Zr5Cr (space group #12) / r²SCAN / formation energy from the elements: 0.1 eV per atom
α-alumina (space group #167), point defect Ru_i / HSE (remark: further charges may be stable) / emission FWHM at 300 K for hole capture in charge state +1: 0.92 eV
MgNi2O4 (space group #88) / r2SCAN+U / m* of holes parallel to the (001) plane: 1.7 m₀ / hole eff. mass (c direction): 2.1 m₀
Au2SeCl2 (space group #2) / r2SCAN+rVV10 / E above hull: 0.0 meV atom⁻¹ / E_coh: 2.92 eV per atom / density ρ: 7.79 g/cc / formation energy E_f calculated with spin–orbit coupling (SOC): -0.326 eV per atom
strontium nitride hydride (Sr2NH) (space group #166), for T = 300 K / r²SCAN / median mean free path of heat-carrying phonons: 37 nm / median velocity of the phonons responsible for heat conduction: 2.5 km s⁻¹ / median heat-carrier lifetime: 13 ps
YPd2Ga2 (space group I4/mmm) / r²SCAN / ω_p: 5.12 eV / v_F,rms: 5.25 ×10⁵ m/s / ρ_0 × λ: 10.7 ×10⁻¹⁶ Ω m² / lowest plasma frequency ω_p: 5.00 eV / max. plasma freq.: 5.36 eV / ρλ along the most favorable axis: 10.0 ×10⁻¹⁶ Ω m²
TiTe2 (space group P63mc) / r2SCAN+rVV10 / rigidity modulus: 16.5 GPa / Young's modulus (Y): 41.7 GPa / negative ratio of transverse to axial strain: 0.26 / density ρ: 6.03 g/cc / bulk modulus B: 26.5 GPa / universal elastic anisotropy (A_U): 1.8 [expt.: TiTe2 (1T, CdI2-type trigonal, P-3m1): bulk modulus = 28.6 GPa (powder, high-pressure synchrotron XRD); TiTe2 (CdI2 type, P-3m1): density = 6.26 g/cm³ (X-ray diffraction)]
LiTbSe2 (space group #166), point defect Zr_Tb, in the growth limit that most favours this defect / r2SCAN with HSE06 band edges (remark: further charges may be stable) / formation energy at the VBM for charge state +1: -1.49 eV / formation energy at the VBM for charge state 0: 0.36 eV / formation energy at the VBM for charge state -1: 2.94 eV
Sr2Ca6IrAu (space group #225) / r²SCAN / N(E_F): 0.64 per eV per atom
Ca5B3O9F (space group #8), +4.5% [100]/[010] shear strain / r²SCAN (remark: doubtful) / directionally averaged hole effective mass (harmonic mean): 3.445 m₀
YAgPo2 (space group #113) / r2SCAN+rVV10 / EFG tensor eigenvalue V_zz for Y: -1.60 ×10²¹ V/m² / quadrupole asymmetry parameter for yttrium: 0.49 / EFG tensor eigenvalue V_zz for Ag: 3.69 ×10²¹ V/m² / quadrupole asymmetry parameter for silver: 0.00 / EFG tensor eigenvalue V_zz for Po: -28.9 ×10²¹ V/m² / quadrupole asymmetry parameter for polonium: 1
BaNiCu2 (space group #160), (11-20) surface plane, d_slab = 10.4 Å / r²SCAN / E_surf: 0.9 J m-2
KMgN3O6 (space group #146) / PBE0 / calculated energy band gap: 5.4 eV
BeSnAsP (space group #24), (110) surface plane, outermost layer As, subsurface BeSn and, on the other side, outermost layer P, subsurface BeSn / r²SCAN / mean specific surface energy: 0.90 J m-2 / unoccupied surface-state position below the conduction band edge: 0.45 eV / mean tensile surface stress τ (in-plane average): 0.5 N/m
rock-salt scandium nitride / r²SCAN / density ρ: 4.30 g/cc / E_compound − E_competing phases: -280 meV atom⁻¹ / E_coh: 6.59 eV per atom [expt.: density = 4.21 g/cm³ (B1), cohesive energy = 6.7 eV per atom (rock-salt)]
pyrite-type RuSe2 (100)/rock-salt MgO (100) interface / r2SCAN+rVV10 with HSE06 band edges / ΔE_v (RuSe2 relative to MgO): 0.73 eV / ΔE_c (RuSe2 relative to MgO): -4.74 eV
Tl3TeBr (space group #12), -3% (100) biaxial strain / HSE / calculated smallest valence-to-conduction band gap at the same k-point: 1.468 eV / energy relative to the unstrained structure: 4.789 meV atom⁻¹ / half-trace of the in-plane stress tensor (compression negative): -0.697 GPa
VPd2Au (space group P4/mmm) / PET-OMAD-S (machine-learned potential) / lowest zone-center optical phonon frequency (negative if imaginary): 77.14 cm-1
CaRh2GaSn (space group #129) / r²SCAN / colour parameter L*: 80 / a* (CIELAB colour): 0.00 / CIELAB yellow-blue coordinate b*: 5 / CIELAB chroma C*: 5
LaMg3Rh8 (space group R3m) / r²SCAN / EFG tensor eigenvalue V_zz for La: -0.19 ×10²¹ V/m² / quadrupole asymmetry parameter for lanthanum: 0.00 / abs(C_Q) for La: 0.930 MHz / highest-frequency La NQR line: 0.199 MHz
CsK4H5 (space group #12), -0.5% (001) biaxial strain / r²SCAN / calculated energy band gap: 3.3 eV
Sc3HfZr4 (space group #25) / r²SCAN / mean Bader atomic volume of scandium: 15.2 Å3 / mean Bader atomic volume of hafnium: 31.5 Å3 / mean Bader atomic volume of zirconium: 27.5 Å3
chalcopyrite CuGaS2 (space group I-42d) / derived from AMSET without the carriers' screening of phonons (r2SCAN's bands fitted to HSE06's, with spin-orbit coupling), and from the phonons' Boltzmann equation (r2SCAN) / peak p-type ZT at 600 K with the lattice thermal conductivity scaled from 300 K: 0.243
Ti4PAsSb2 (space group P2/m) / HSE (remark: doubtful: it includes the strain energy of another functional's geometry) / formation energy from the elements: -0.8 eV per atom
InSeS (space group #14) / HSE / assured DOS mass m_d* for holes from HSE06: 2.40 m₀
Y3PdSn3Ge2 (space group P-62m) / r²SCAN / formation energy from the elements: -0.7 eV per atom
Cu2MnTe4 (space group #74) / r2SCAN + spin-orbit coupling / magnetocrystalline anisotropy constant: 1.11 MJ/m³ / E_MAE: 1.2 meV per magnetic atom / anisotropy field: 13 T / κ (magnetic hardness): 5.57 / upper limit of the energy product: 9 kJ/m³ / spin magnetization: 0.21 T
LiNa2F6 (space group #150) / r²SCAN / atomic volume: 11 Å³ per atom
sodium tetrasulfide (NaS2) (space group #122), point defect F_S, 16e (0.03, 0.25, 0.3) / r2SCAN with HSE06 band edges (remark: further charges may be stable) / transition level ε(0/-) measured from the VBM: 1.65 eV / transition level ε(0/-) measured down from the CBM: 1.44 eV
NaB3O3(OH)4 (space group #15) / r²SCAN / elastic tensor component C44: 10.9 GPa / elastic tensor component C55: 9.4 GPa / elastic tensor component C66: 19.8 GPa / elastic tensor component C15: -2.2 GPa / elastic tensor component C25: 2.6 GPa / elastic tensor component C35: -0.1 GPa
MoCo2NiSi5 (space group Cm), -0.5% uniaxial strain along [001] / r²SCAN / first-shell Ni bond distance (max.): 2.407 Å / average strain perpendicular to the loading direction: 0.152 %
tetragonal SrTiO3 (space group I4/mcm), -1% uniaxial strain along [100] / PBEsol0 / calculated energy band gap: 4.1 eV [expt.: unstrained SrTiO3 (perovskite, I4/mcm): band gap = 3.22 eV (single crystal, 8 K, photoluminescence)]